rhombohedral RbBiSeS (No. 160) by r2SCAN+rVV10 => electron effective mass m* 0.24 m_0
trigonal Ti₂Ru₄Ga₃ (No. 164) by r2SCAN => reflectance (λ = 450 nm) 55 %, reflectance (λ = 550 nm) 59 %, reflectance (λ = 633 nm) 58 %, reflectance (λ = 650 nm) 57 %
triclinic Ni₂Ti₃V(PO₄)₆ (No. 1) by r2SCAN+U => conduction-band effective mass at 9° from [111] 22 m_0
monoclinic hafnia, La_Hf-La_Hf associate by HSE06 (remark: the host may rearrange around La_Hf–La_Hf(0)) => net spin moment at charge 0 0 μB
cubic GaMo₄Te₄S₄ (No. 216) by r2SCAN => electron effective mass m* 9.40 m_0
GdFeCoSi2 (I-4m2) by r2SCAN => density of states at the Fermi level 0.44 per eV per atom
Li5Ce3S8 (R-3m) by r2SCAN => mean Bader basin volume V_Bader of Li 4.0 Å³, mean Bader basin volume V_Bader of Ce 18.5 Å³, mean Bader basin volume V_Bader of S 32.2 Å³
rhombohedral ThOI₂ (No. 160) by SevenNet-l3i5+D3(BJ) (machine-learned potential) => volume per atom 28.3 Å³ per atom
tetragonal Rh₅Cd (No. 123), ε = +2.4% along [110], all other strain components zero by PET-OMAD-S (machine-learned potential) => lowest ω_opt(Γ) (< 0 if imaginary) 75.48 cm-1
monoclinic potassium hexaiodotellurate (No. 14) by r2SCAN+rVV10 => calculated min. direct gap (incl. SOC) 1.63 eV
rhombohedral Ca₂Zn₁₅Ga₂ (No. 166) by r2SCAN => ρλ along the worst axis 20.0 ×10⁻¹⁶ Ω m²
triclinic Cs₂NiFeO₄ (No. 2) by HSE06 => calculated direct gap Eg^dir 3.27 eV, mass per unit volume 5.02 g/cm3, energy above the convex hull of competing phases 44 meV atom⁻¹
2H-tungsten diselenide by r2SCAN => hole effective mass (harmonic mean over directions) 0.842 m_0 [measured: WSe2 (monolayer, P63/mmc): hole mass = 0.45 m_e (monolayer, temperature dependence of Shubnikov-de Haas oscillation amplitude)]
beta-gallium(III) oxide, Agᵢ, at the allowed chemical potentials that minimize its formation energy by r2SCAN with HSE06 band edges => formation energy with the Fermi level at midgap 3.77 eV
monoclinic LiCaPuO₅ (No. 15) by HSE06 => calculated band gap 3.08 eV
Rb2In4O7 (P-31m) by r2SCAN => number of 4p electrons per rubidium atom in filled states 5.9, occupied Rb 4p band centre relative to the VBM -9.62 eV, number of 5s electrons per indium atom in filled states 0.6, occupied In 5s band centre relative to the VBM -4.19 eV, number of 5p electrons per indium atom in filled states 0.8, occupied In 5p band centre relative to the VBM -2.41 eV
ZrTeHBr (R3m) by rev-vdW-DF2 (remark: without LO-TO splitting) => highest phonon wavenumber at q = 0 (without LO–TO splitting) 1055 cm-1
monoclinic Mn₂O(PO₄) (No. 15) by r2SCAN+U => hydrostatic pressure coefficient of the energy gap -9.4 meV/GPa, calculated ∂Eg/∂(ln V) 1.23 eV, logarithmic derivative of the magnetic moment with respect to volume 0.20, bulk modulus 131 GPa
tetragonal LaNiAgSn₂ (No. 129) by r2SCAN => number of 4d electrons per silver atom in filled states 9.8, occupied Ag 4d band center relative to the Fermi level -5.01 eV, number of 5s electrons per tin atom in filled states 1.4, occupied Sn 5s band center relative to the Fermi level -7.63 eV, number of 5p electrons per tin atom in filled states 2.9, occupied Sn 5p band center relative to the Fermi level -2.72 eV
trigonal samarium oxysulfide (No. 164) by r2SCAN => magnitude of e²qQ/h at the S site 2.15 MHz, S NQR frequency ν_NQR (highest line) 1.08 MHz
monoclinic Sc₃Ga₄Al₂ (No. 12) by r2SCAN => number of 3d electrons per scandium atom in filled states 2.0, occupied Sc 3d band center relative to the Fermi level -1.89 eV, number of 4s electrons per gallium atom in filled states 1.0, occupied Ga 4s band center relative to the Fermi level -7.37 eV, number of 4p electrons per gallium atom in filled states 2.4, occupied Ga 4p band center relative to the Fermi level -3.40 eV
monoclinic KHfO₃ (No. 12) by r2SCAN => static relative permittivity 11.0
monoclinic K₃BAs₂ (No. 15) by r2SCAN+rVV10 => average QTAIM charge of K 0.78 e, average QTAIM charge of B -0.32 e, average QTAIM charge of As -1.01 e
hexagonal Li₂NbVTe₄ (No. 187) by HSE06 (remark: doubtful) => hole effective mass (harmonic mean over directions) 0.516 m_0
triclinic In₂CrSnCl₆ (No. 2) by r2SCAN+U+rVV10 => hole mass mh at 25 degrees from [101] 1.1 m_0, mh* (3° from b) 2.3 m_0, hole mass mh at 17 degrees from [11̄1̄] 44 m_0
monoclinic Rb₂HfBr₄I₂ (No. 12), uniaxial [010] strain of -2.4% by HSE06 => calculated band gap 3.87 eV
LiGa(SeO3)2 (I-42d) by r2SCAN => E_above_hull 0.0 meV atom⁻¹, energy of cohesion 4.06 eV per atom, mass per unit volume 3.98 g/cm3
tetragonal Cs₂V₄O₉ (No. 122) by r2SCAN+U => average QTAIM charge of Cs 0.90 e, average QTAIM charge of V 2.10 e, average QTAIM charge of O -1.13 e
PbAs4Te7 (P-3m1) by r2SCAN+rVV10 => ΔEf -0.05 eV per atom
rhombohedral Mg₄Pd₅Sn₄ (No. 160) by r2SCAN => colour parameter L* 87, a* coordinate in CIELAB color space -6, CIELAB b* 55, C* 56
tetragonal CaTaRh₂(102) surface (No. 123), top layer Rh, then CaTa by r2SCAN => Rh surface-atom displacement along the outward normal, referenced to the slab center -0.23 Å
RbCdBr3 (Pnma) by r2SCAN+rVV10 => average self-force constant of Rb 29 N/m, average self-force constant of Cd 73 N/m, average self-force constant of Br 51 N/m